Calculated properties

| crystal | symmetry | system | theory | remark | result | experimental value |
|---|---|---|---|---|---|---|
| trigonal AgCl6LiSn | P-31c, No. 163 | - | r²SCAN shifted to the HSE06 gap | - | refractive index at 589 nm (E ⊥ c) 1.95; c-axis refractive index at 589 nm 1.96 | - |
| monoclinic Fe5Ni7 | C2/m, No. 12 | (100) surface, film thickness 5.3 Å | WC | doubtful: it includes the strain energy of another functional's geometry | surface energy 2.94 J m⁻² | - |
| MgNi2Si2 | I4/mmm | (102) surface, no spin | DFT (r2SCAN) | - | E_vac − EF 4.31 eV | - |
| Ba3Si6O12N2 | P-3 | - | DFT (r2SCAN) | - | average volume per atom 13.8 Å^3/atom | - |
| CeSiO4 | I41/amd | - | r²SCAN+SOC | - | intrinsic a-axis conductivity per unit relaxation time (σa/τ) at T = 900 K 0.0013 ×10¹⁸ per Ω m s; σc/τ (undoped, 900 K) 0.00059 ×10¹⁸ per Ω m s | - |
| rhombohedral CoLa2Sr | R3m, No. 160 | - | DFT (r2SCAN) | - | plasma frequency ωp 2.68 eV; √⟨v_F²⟩ 3.76 ×10⁵ m/s; ρ0λ product 26.9 ×10⁻¹⁶ Ω m²; minimum plasma frequency 2.65 eV; maximum Drude plasma frequency 2.70 eV; figure of merit ρλ along the optimal transport axis 26.0 ×10⁻¹⁶ Ω m² | - |
| orthorhombic Ba3InP3 | Cmce, No. 64 | - | r²SCAN+rVV10 | - | calculated direct-gap volume deformation potential aV 1.00 eV; incompressibility K 44.0 GPa | - |
| monoclinic Br4LiMgTl | P2_1/m, No. 11 | - | r²SCAN+rVV10 | - | per-atom electron population of the occupied Tl(6s) states 2.0; band center ε_6s − E_VBM of occupied Tl states -3.30 eV; per-atom electron population of the occupied Tl(6p) states 0.8; per-atom electron population of the occupied Br(4p) states 5.6; band center ε_4p − E_VBM of occupied Br states -1.42 eV | - |
| triclinic C32H28MnO10 | P-1, No. 2 | - | r²SCAN+rVV10 | - | elastic modulus c24 -12.8 GPa; elastic modulus c25 8.4 GPa; elastic modulus c26 -13.1 GPa; elastic modulus c34 -18.6 GPa; elastic modulus c35 12.2 GPa; elastic modulus c36 -17.3 GPa | - |
| CrCo2 | Fmmm | - | PBEsol+DMFT | - | largest persistent d-electron local moment in the paramagnet 0.309 μB; largest instantaneous d-shell magnetic moment 2.012 μB; ratio of the quasiparticle effective mass to the band mass 1.567 | - |
| monoclinic Ag2CdS3SiTe | Cm, No. 8 | - | HSE03 | - | calculated minimum direct energy gap 1.553 eV; hole conductivity effective mass (directional harmonic mean) 0.790 mₑ | - |
| orthorhombic Co4IrRh | Immm, No. 71 | - | DFT (r2SCAN) | - | magnitude of the Co spin magnetic moment with spin-orbit coupling 2.09 μB; magnitude of the Rh spin magnetic moment with spin-orbit coupling 0.82 μB; magnitude of the Ir spin magnetic moment with spin-orbit coupling 0.74 μB; total spin magnetization with SOC 9.36 μB per formula unit | - |
| rhombohedral N5Sc8 | R-3m, No. 166 | - | DFT (r2SCAN) | - | ω_max 591 cm^-1; arithmetic mean of the phonon frequencies 333 cm^-1; first-moment Debye temperature 638 K; widest gap in the phonon density of states 10 cm^-1; zero-point vibrational energy 61.8 meV atom⁻¹; specific heat capacity at constant volume cV (T = 298 K) 0.603 J/g·K | - |
| orthorhombic InY2Zn5 | Cmcm, No. 63 | - | DFT (r2SCAN) | - | zz component of the In electric-field-gradient tensor in its principal axis system -0.58 ×10²¹ V/m²; In-site field-gradient asymmetry parameter 0.58; absolute value of the nuclear quadrupole coupling constant of indium 10.9 MHz; max. NQR freq. (In) 1.77 MHz | - |
| orthorhombic Al2La3Y | Pmc2_1, No. 26 | - | DFT (r2SCAN) | - | E_form -0.30 eV per atom | - |
| K3DyBi2Se6 | C2/m | - | hybrid DFT (HSE06) | 4f levels left out | calculated minimum direct band gap 2.57 eV | - |
| monoclinic Al2As2GaInSb2 | Cm, No. 8 | +3.6% uniaxial strain parallel to [010] | hybrid DFT (HSE06) | - | lowest q = 0 optical phonon frequency ν_opt (minus sign if imaginary) 46.40 cm^-1 | - |
| B2 AlCo | Pm-3m, No. 221 | +3% equibiaxial strain in (111) | EAM (force field) | - | lowest q = 0 optical phonon frequency ν_opt (minus sign if imaginary) 239.9 cm^-1 | - |
| ZnO2 | Pa-3 | +2% uniaxial strain along [110] | hybrid DFT (HSE06) | - | calculated band-gap energy 4.31 eV | ZnO2 (Pa-3): band gap 4.6 eV (nanostructure, optical absorption) |
| cubic As4GeSe8 | F-43m, No. 216 | - | r²SCAN+rVV10 and r²SCAN | - | effective LO phonon energy ħω_LO 21 meV | - |
| monoclinic Ir7Ni3 | C2/m, No. 12 | +0.75% equibiaxial strain in (001) | DFT (PBEsol) | - | calculated band-gap energy 0.00 eV | - |
| monoclinic Ge2IrNi | P2_1/m, No. 11 | - | HISS+SOC | - | D(E) averaged from about 0.2 eV below to about 0.2 eV above EF 0.225 states/eV per atom | - |
| thortveitite-type O7Si2Yb2 | - | absolute temperature 300 K | DFT (r2SCAN) | - | phonon frequency below which 50% of the heat is carried for a grain size of 100 nm 76 cm^-1; phonon frequency below which 90% of the heat is carried for a grain size of 100 nm 336 cm^-1 | - |
| tetragonal CrMo3Rh4 | I4/mmm, No. 139 | - | DFT (r2SCAN) | - | zz component of the Cr electric-field-gradient tensor in its principal axis system -0.48 ×10²¹ V/m²; Cr-site field-gradient asymmetry parameter 0.03; absolute value of the nuclear quadrupole coupling constant of chromium 1.76 MHz; max. NQR freq. (Cr) 0.880 MHz; zz component of the Rh electric-field-gradient tensor in its principal axis system 1.06 ×10²¹ V/m²; Rh-site field-gradient asymmetry parameter 0.22 | - |
| orthorhombic AgHf2N | Cmcm, No. 63 | - | DFT (r2SCAN) | - | DOS(EF) (with SOC) 0.30 per eV per atom | - |
| orthorhombic GeLi2O3 | Cmc2_1, No. 36 | substitutional carbon impurity at the oxygen site, Wyckoff 4a (0, 0.37, 0.86), at the chemical potential limit that most favors the defect | r²SCAN with HSE06 band edges | further charges may be stable | E_f(q = 0, EF = E_VBM) 4.58 eV; E_f(q = -1, EF = E_VBM) 7.60 eV; E_f(q = -2, EF = E_VBM) 12.57 eV | - |
| tetragonal Mo4Ti5Zn | P4/mmm, No. 123 | - | DFT (r2SCAN) | - | volume-normalised absorption cross-section of a small spherical particle in water over 400–700 nm 13 μm²/μm³; volume-normalised absorption cross-section of a small spherical particle in water over 700–1350 nm 4.9 μm²/μm³ | - |
| RuNO2F6 | Cmmm | - | rVV10 | - | highest spin moment of any atom 1.766 μB | - |
| Na2CrCl2F2 | P-1 | - | r²SCAN+U | - | electron effective mass at 17° from [11−1] 1.1 mₑ; electron effective mass at 18° from [1−11] 3.5 mₑ; electron effective mass at 13° from [1−1−1] 21 mₑ | - |
| orthorhombic HfZn6Zr5 | Cmmm, No. 65 | - | DFT (r2SCAN) | - | resistivity–mean free path product along the worst axis 56.8 ×10⁻¹⁶ Ω m² | - |
| Ag2HgSiTe4 | I-42m | electrons | HSE06+SOC | - | thermopower at 600 K for a doping level of 1e+18 cm⁻³ -319 μV K⁻¹; thermopower at 600 K for a doping level of 1e+19 cm⁻³ -185 μV K⁻¹; thermopower at 600 K for a doping level of 1e+20 cm⁻³ -100 μV K⁻¹ | - |
| monoclinic Au8GaMn2 | C2/m, No. 12 | - | DFT (r2SCAN) | - | per-atom electron population of the occupied Mn(3d) states 5.4; centre of gravity of the occupied Mn 3d states with respect to the Fermi energy -3.60 eV; per-atom electron population of the occupied Au(5d) states 9.7; centre of gravity of the occupied Au 5d states with respect to the Fermi energy -4.76 eV; per-atom electron population of the occupied Ga(4s) states 1.5; centre of gravity of the occupied Ga 4s states with respect to the Fermi energy -6.30 eV | - |